DFT results

compound; symmetry; system; measured; method; remark; result
tetragonal WCdBa2O6; I4/m, #87; -; WCdBa2O6 (Fm-3m): highest zone-centre phonon 845 cm⁻¹ (powder, Raman); SevenNet-l3i5 (machine-learned potential); without LO-TO splitting; highest-frequency Γ mode without LO–TO splitting 770 cm⁻¹
tetragonal BiNiPd6; P4/mmm, #123; -2% uniaxial strain along [001]; -; DFT (r2SCAN); doubtful; "m_L (most magnetic element) 0.062 μB; energy difference ΔE with respect to the unstrained lattice 0.832 meV per atom; tension-positive uniaxial stress -0.999 GPa"
rhombohedral Al5Ga2N7; R3m, #160; C at the N position (site 1 of 7), 14.3% C; -; hybrid DFT (HSE06); doubtful; "calculated widest DOS gap near the Fermi level E_F 1.825 eV; cell spin magnetic moment 0.120 μB; maximum local spin moment 0.067 μB"
tetragonal Ta5Si3 (110) on top of rhombohedral AlF3 (01-12); -; -; -; r2SCAN+rVV10; -; "closest atomic contact across the interface 2.02 angstrom; interfacial dipole -1.13 eV"
orthorhombic AgNa3O2; Ibam, #72; -; -; DFT (r2SCAN); -; "r.m.s. amplitude of vibration of sodium parallel to the a axis at 298 K 0.108 angstrom; root mean square displacement (RMSD) of Na along the crystallographic b axis at 298 K 0.109 angstrom; r.m.s. amplitude of thermal vibration of Na along the c-axis at T = 298 K 0.108 angstrom; r.m.s. amplitude of vibration of silver parallel to the a axis at 298 K 0.094 angstrom; root mean square displacement (RMSD) of Ag along the crystallographic b axis at 298 K 0.091 angstrom; r.m.s. amplitude of thermal vibration of Ag along the c-axis at T = 298 K 0.094 angstrom"
orthorhombic RuK2ONI5; Pnma, #62; -; -; r2SCAN+rVV10 shifted to the HSE06 gap; -; "calculated E_onset − E_g 0.25 eV; direct absorption onset at α = 10 μm⁻¹ 2.77 eV; coefficient of direct absorption for 589 nm light 0.00 per μm; photovoltaic efficiency limit of a 0.5 μm film from direct optical transitions 11.9 %"
CuAl2-type Sn2Fe; -; (110) facet, top layer a half-occupied layer of Sn, then Sn; -; DFT (r2SCAN); -; displacement of surface tin atoms away from the middle of the slab -0.05 angstrom
orthorhombic Al6Rh5Ru; Immm, #71; Ge at the Al position (next to 6 Rh and 2 Ru), 1 in 12; -; DFT-PBEsol; doubtful; DOS near E_F (about ±0.4 eV) 0.272 states/eV per atom
cubic GaBeCoTi; F-43m, #216; -; -; DFT (r2SCAN); -; "average QTAIM atomic volume of Ti 9.8 Å3; average QTAIM atomic volume of Co 15.3 Å3; average QTAIM atomic volume of Be 5.0 Å3; average QTAIM atomic volume of Ga 16.8 Å3"
cubic In3P2O8; I-43d, #220; (100) facet, top layer a half-occupied layer of O, then P, 2 O, 3 In, 2 O, P, 4 O and P, from the bulk band edges; -; DFT (r2SCAN); -; VBM depth below vacuum 7.25 eV
Na4La3AcSe8; R-3m; -; -; r2SCAN+rVV10; -; "mean Bader charge on sodium atoms 0.86 e; mean Bader charge on lanthanum atoms 1.85 e; mean Bader charge on actinium atoms 1.98 e; mean Bader charge on selenium atoms -1.37 e"
tetragonal In2Au7MnSb2; I4/mmm, #139; -; -; DFT (r2SCAN); -; g(E_F) 0.41 per eV per atom
tetragonal Sn2MgCa; P4/mmm, #123; -; -; DFT (r2SCAN); -; "shortest Ca–Sn bond length 3.26 angstrom; shortest Mg–Sn bond length 3.26 angstrom"
InAl3Sb4; P-43m; -; -; r2SCAN+SOC; The undoped crystal's own electrons and holes change the coefficient by 10 μV/K or more up to 10¹⁸ per cm³ at 900 K, and the second set's often at heavier doping and lower temperature too. Those values hang on the gap, and on giving electrons and holes the same relaxation time. r2SCAN usually makes a gap too narrow. HSE06 gives these bands a gap of 1.27 eV; "intrinsic carrier concentration at 600 K 1.6e+15 per cm³; intrinsic carrier concentration at 900 K 9.2e+16 per cm³"
SrHoAgTe3; P21/m; -; -; r2SCAN+rVV10 shifted to the HSE06 gap; -; "static refractive index n(0) 2.80; high-frequency dielectric constant 7.85; refractive index at 589 nm 3.18; zero-frequency electronic birefringence Δn(0) 0.054; birefringence Δn at 589 nm 0.092; direct absorption onset at α = 1 μm⁻¹ 1.78 eV"
orthorhombic MoP2; Cmc21, #36; +1% biaxial strain in the (100) plane; -; DFT-PBEsol; -; lowest optical-branch frequency at the BZ center (negative for an imaginary mode) 212.9 cm⁻¹